* F₆MnMo (P1̄, #2): r2SCAN with spin–orbit coupling magnetocrystalline anisotropy constant 0.42 MJ/m³, E_MAE 0.15 meV per magnetic atom
* As₂Fr₂V (Ibam, #72): r2SCAN with spin–orbit coupling magnetocrystalline anisotropy constant 0.28 MJ/m³, E_MAE 0.32 meV per magnetic atom
* F₂Li₃MnO₂ (Cmmm, #65): r2SCAN with spin–orbit coupling magnetocrystalline anisotropy constant 1.41 MJ/m³, E_MAE 0.61 meV per magnetic atom
* Ba₂Bi₂Mn₃O₂ (I4/mmm, #139): r2SCAN with spin–orbit coupling magnetocrystalline anisotropy constant 2.35 MJ/m³, E_MAE 1.0 meV per magnetic atom
* CoPd9Cu2 (P4/mmm): r2SCAN with spin–orbit coupling magnetocrystalline anisotropy constant 0.38 MJ/m³, E_MAE 0.40 meV per magnetic atom, anisotropy field 3.3 T, magnetic hardness parameter κ 2.39, upper bound on (BH)_max 16 kJ/m³, spin-only saturation magnetization μ₀M_s 0.29 T
* Te₈VZr₃ (C2/m, #12): r2SCAN with spin–orbit coupling magnetocrystalline anisotropy constant 0.0027 MJ/m³, spin-only saturation magnetization μ₀M_s 0.05 T
* FeIrRuV (Pmmm, #47): r2SCAN with spin–orbit coupling magnetocrystalline anisotropy constant 1.77 MJ/m³, E_MAE 0.58 meV per magnetic atom
* CdRhF6 (R-3): r2SCAN with spin–orbit coupling magnetocrystalline anisotropy constant -7.78 MJ/m³, E_MAE -5.3 meV per magnetic atom, spin-only saturation magnetization μ₀M_s 0.11 T
* FeGe₂LaRu (I4̄m2, #119): r2SCAN with spin–orbit coupling magnetocrystalline anisotropy constant -0.81 MJ/m³, E_MAE -0.47 meV per magnetic atom
* Mn₂O₆Rh (P3̄1m, #162): r2SCAN with spin–orbit coupling magnetocrystalline anisotropy constant 0.60 MJ/m³, E_MAE 0.12 meV per magnetic atom, anisotropy field 2.5 T, magnetic hardness parameter κ 1.44, upper bound on (BH)_max 72 kJ/m³, spin-only saturation magnetization μ₀M_s 0.60 T
* GaMnRhRu (F4̄3m, #216): r2SCAN with spin–orbit coupling magnetocrystalline anisotropy constant 2.32 MJ/m³, E_MAE 0.78 meV per magnetic atom
* CoPt (Cm, #8): r2SCAN with spin–orbit coupling magnetocrystalline anisotropy constant 6.12 MJ/m³, E_MAE 1.0 meV per magnetic atom, anisotropy field 15 T, magnetic hardness parameter κ 2.63, upper bound on (BH)_max 222 kJ/m³, spin-only saturation magnetization μ₀M_s 1.06 T [measured: CoPt (L1_0, P4/mmm): saturation magnetisation 1.01 T; CoPt (P4/mmm): magnetic anisotropy constant 4.9 MJ/m³]